Calculated properties

lead telluride (PbTe) (space group I4/mmm) by r2SCAN+rVV10 → computed band gap 0.18 eV [experiment: PbTe (rock salt, Fm-3m): band gap = 0.19 eV (4 K, earlier experiment)]
Ti2NbAl5 (space group I4/mmm), (1 0 0) surface, 3.9 Å film by hybrid DFT (HSE06) → computed band gap 0.00 eV
tellurium disulfide (TeS2) (space group P-3m1) by vdW-DF-cx → computed band gap 0.18 eV
Fr5HF4 (space group I4/m), (1 1 0) surface, 13.7 Å film by hybrid DFT (HSE06) → computed band gap 3.04 eV
CeSnO4 (space group R-3m), 1 + 1 superlattice by r2SCAN0 → computed band gap 4.36 eV
La3FeIn (space group Pm-3m) by hybrid DFT (HSE06) → computed band gap 0.00 eV
Bi2PdO4 (space group I4cm) by DFT (r2SCAN) → computed band gap 0.00 eV
V4MnNi15 (space group P4/mmm) by DFT (r2SCAN) → computed band gap 0.00 eV
Mn3Ir4Ga (space group Pmmm), -2.4% biaxial strain in the (001) plane, other dimensions held by DFT (r2SCAN) → computed band gap 0.00 eV
Ta2NbTe6 (space group C2/m) by r2SCAN+rVV10 → computed band gap 0.00 eV
ScAsS3 (space group R3c) by hybrid DFT (HSE06) → computed band gap 2.59 eV
Zn6HgSe3Te4 (space group R3m) by hybrid DFT (HSE06) → computed band gap 0.62 eV